Calculated properties

1. YHf3S6 [C2/m]: r²SCAN, for the best-conducting or the mean polarisation energy ħω_pl of the lowest plasma resonance (highest-conductivity or mean polarisation) 1.93 eV
2. Ga3NAs2 [I-4m2]: PBEsol length of lattice vector a 3.751 Å, cell length c 15.64 Å, density ρ 5.630 g/cm^3, mean nearest-neighbour distance 2.243 Å
3. lanthanum scandium oxide (LaScO3) [P-6m2], at 6 GPa: PET-OMAD-S (machine-learned potential) volume per atom 17.6 Å³ per atom [lab value: LaScO3 (Pnma) at ambient pressure: volume 13.31 Å³/atom (diffraction)]
4. BaSbO3 [R-3]: HSE06 theoretical smallest direct gap 2.72 eV [lab value: BaSbO3 (breathing-distorted cubic perovskite, Fm-3m): smallest direct gap 2.54 eV (powder, 300 K, diffuse reflectance spectroscopy)]
5. ordered Ga0.5Al0.5N [P4/mmm], +2.4% biaxial strain in the (001) plane: PBEsol aggregate shear-wave velocity VS 5.427 km/s, θD from the mean sound velocity 853.4 K
6. CsRb3Cu2P2 [Pm]: r2SCAN density ρ 3.97 g/cm^3, cohesive energy 2.58 eV/atom
7. BaSrBi [I4/mmm]: the RPA on formation and cohesion (on PBEsol's orbitals) RPA formation energy -0.95 eV/atom, E_coh (RPA) 2.87 eV/atom
8. Y2H5Cl [R3m]: r²SCAN+D4 net spin moment 0.00 μ_B/atom
9. Y2MgRu2 [Immm]: r2SCAN (remark: the magnetic order is undecided) net spin moment 0.00 μ_B/atom
10. HfZrSe4, sheet: r2SCAN lowest zone-center optical phonon frequency (negative if imaginary) 55.39 cm-1
11. Fe4BeB [P4/mcc], transition: Curie: PBE linear response linear-response Curie–Weiss temperature ΘCW 1363 K, linear-response magnon bandwidth W 687 meV, spin-wave stiffness D from linear response 241 meV Å²
12. zinc-blende ZnSe, -2.4% biaxial strain in the (001) plane, other dimensions held: PBE+D3 strain-induced change in total energy 12.83 meV atom⁻¹, mean in-plane stress σ∥ (positive = tensile) -3.808 GPa